{"compound": "IrNi5", "space_group": "Cmmm", "system": "-0.75% biaxial strain in the (010) plane", "method": "r²SCAN+rVV10", "net magnetization [μB per atom]": 0.8}
{"compound": "hexagonal Hf4AuSiC2", "space_group": "P-6m2", "method": "r2SCAN meta-GGA", "mean atoms-in-molecules (AIM) basin volume for Hf [Å^3]": 12.9, "mean atoms-in-molecules (AIM) basin volume for Au [Å^3]": 25.6, "mean atoms-in-molecules (AIM) basin volume for Si [Å^3]": 22.5, "mean atoms-in-molecules (AIM) basin volume for C [Å^3]": 13.9}
{"compound": "Li3TaSeS3", "space_group": "R3m", "method": "r²SCAN+rVV10", "computed smallest direct gap including spin–orbit coupling (SOC) [eV]": 3.56}
{"compound": "orthorhombic C3H3BrO2", "space_group": "Cmc21", "system": "at 2 GPa", "method": "MACE-MPA-0+D3(BJ) (machine-learned potential)", "atomic volume [Å3/atom]": 12, "observed": "C3H3BrO2 (Cmc21) at ambient pressure: volume = 12.01 Å³/atom (100 K, diffraction)"}
{"compound": "Ca4GeSe5", "space_group": "I4", "system": "(110) surface, ending in half a plane of GeSe over CaSe", "method": "r²SCAN+rVV10", "energy of occupied surface states above the valence band maximum [eV]": 0.25, "direction-averaged surface stress (tensile positive) [N/m]": 0.4}
{"compound": "cubic Nb6NiAu", "space_group": "Pm-3", "method": "DFT (PBEsol)", "DOS near EF (about ±0.2 eV) [states/eV per atom]": 1.300, "isotropic shear modulus μ (Hill approximation) [GPa]": 83.22, "Young's modulus (Voigt–Reuss–Hill average) [GPa]": 219.1, "elastic constant C11 [GPa]": 374.5, "elastic constant C12 [GPa]": 111.3, "elastic constant C44 [GPa]": 60.72}
{"compound": "tetragonal K2MgB4N4H20", "space_group": "I41/a", "method": "r2SCAN meta-GGA", "remark": "has imaginary modes", "maximum phonon frequency [cm^-1]": 3499, "ωLO,max at Γ [cm^-1]": 3499}
{"compound": "monoclinic Zn3SeS2", "space_group": "Cc", "system": "antisite selenium on the zinc sublattice (Se_Zn), site 4a at 0.02 0.41 0.01, in the growth that favours it most", "method": "r²SCAN with HSE06 band edges", "formation energy with the Fermi level at midgap [eV]": 2.23}
{"compound": "monoclinic In3PAsSb", "space_group": "Pm", "system": "-2.4% uniaxial strain along [100]", "method": "B1WC", "computed band-gap energy [eV]": 0.3}
{"compound": "orthorhombic ordered Sr0.5Ba0.5Al", "space_group": "Amm2", "method": "mBEEF", "formation energy per atom [eV atom⁻¹]": -0.2}
{"compound": "cubic TiZrMoIr", "space_group": "F-43m", "method": "TPSS", "formation energy per atom [eV atom⁻¹]": -0.5}
{"compound": "tetragonal Cs4RbPu3O12", "space_group": "I4/mmm", "method": "r2SCAN meta-GGA", "total spin mag. moment incl. SO coupling [μB per formula unit]": 2.80}
{"compound": "tetragonal HgMn3Te4", "space_group": "P-4m2", "method": "r²SCAN+rVV10", "atomic volume [Å3/atom]": 32}
{"compound": "trigonal LaY2NC2", "space_group": "P-3m1", "system": "+2% biaxial strain in the (0001) plane, other dimensions held", "method": "HSE06 hybrid DFT", "lowest optical phonon frequency at Γ (imaginary shown as negative) [cm^-1]": 91.53}
{"compound": "trigonal InSiSe3", "space_group": "P-31m", "system": "bromine substitutional on selenium (Br_Se), in the growth that favours it most", "method": "r²SCAN+rVV10 with HSE06 band edges", "remark": "further charges may be stable", "charge-state +1 formation energy (EF at the VB maximum) [eV]": -0.63, "charge-state -1 formation energy (EF at the VB maximum) [eV]": 2.92}
{"compound": "orthorhombic KNbO3", "space_group": "Amm2", "system": "holes in the valence band", "method": "HSE06 + spin-orbit coupling", "thermoelectric power (TEP) at 900 K with doping of 1e+18 per cubic centimetre [μV/K]": 829, "thermoelectric power (TEP) at 900 K with doping of 1e+19 per cubic centimetre [μV/K]": 631, "thermoelectric power (TEP) at 900 K with doping of 1e+20 per cubic centimetre [μV/K]": 433, "thermoelectric power (TEP) at 900 K with doping of 1e+21 per cubic centimetre [μV/K]": 238}
{"compound": "rhombohedral Y2Au3Sn2", "space_group": "R-3m", "method": "r2SCAN meta-GGA", "DOS at the Fermi level (SOC included) [per eV per atom]": 0.35}
{"compound": "a-SiO2-B2O3-Al2O3-BaO (molar ratio 72:17.7:4.3:6.1)", "method": "r²SCAN+rVV10", "remark": "a learned potential made the glass", "high-frequency dielectric constant ε∞": 2.19, "static dielectric constant κ": 4.67}
{"compound": "Ru2Br5Cl", "space_group": "Amm2", "method": "r²SCAN+rVV10", "formation energy per atom [eV atom⁻¹]": -0.5}
{"compound": "LiGd2IrO6", "space_group": "P21/c", "method": "r2SCAN meta-GGA", "Bader partial charge averaged over Li sites [e]": 0.90, "Bader partial charge averaged over Gd sites [e]": 2.18, "Bader partial charge averaged over Ir sites [e]": 1.94, "Bader partial charge averaged over O sites [e]": -1.20}
{"compound": "monoclinic Hf2CoSn(100)", "space_group": "P21/m", "system": "5.4 Å film", "method": "PET-OMat-S (machine-learned potential)", "γ_surf [J/m2]": 1.1}
{"compound": "CaO2", "space_group": "C2/c", "system": "(10-1) surface, ending in O over Ca, from the bulk band edges", "method": "r2SCAN meta-GGA", "E_vac − E_CBM [eV]": 1.6}
{"compound": "trigonal HfZrTaS6", "space_group": "P312", "system": "nanosheet, 1 layer", "method": "HSE06+D3(BJ)", "computed band-gap energy [eV]": 0.0}
{"compound": "trigonal BaHgPaBr6", "space_group": "P-31c", "method": "HSE06 hybrid DFT", "computed Eg^dir [eV]": 2.86}